Computed values

Au (Fm-3m) | r2SCANh | V/N 17 A^3/atom [experiment: volume 16.88 Å³/atom (293 K, diffraction)]
BaAgF6 (R-3m) | r²SCAN | V/N 15 A^3/atom
Be4W5B4 (I4/mmm) | r²SCAN | V/N 10 A^3/atom
WMg3N4 (C2/m), (001)-plane biaxial strain: +0.5% | PBEsol | V/N 12 A^3/atom
InCd2SbO6 (R3) | r²SCAN | V/N 13 A^3/atom
Ti2ZnGeS6 (Pm) | r2SCAN+rVV10 | V/N 21 A^3/atom
PtTa4 (R-3m) | PET-OMat-S (machine-learned potential) | V/N 18 A^3/atom
magnesium sulfide (P6_3/m) | r²SCAN | V/N 25 A^3/atom [experiment: MgS (Fm-3m): volume 17.61 Å³/atom (diffraction)]
MnTl2NaBr5 (Cmc2_1) | r2SCAN+U+rVV10 | V/N 30 A^3/atom
Ni2P2O7 (Fdd2) | r2SCAN+U | V/N 11 A^3/atom [experiment: Ni2P2O7 (P21/c): volume 10.71 Å³/atom (diffraction)]
CaNpO4 (C2/m) | r²SCAN | V/N 13 A^3/atom
MoW4Nb (C2/m) | PET-OMAD-S (machine-learned potential) | V/N 16 A^3/atom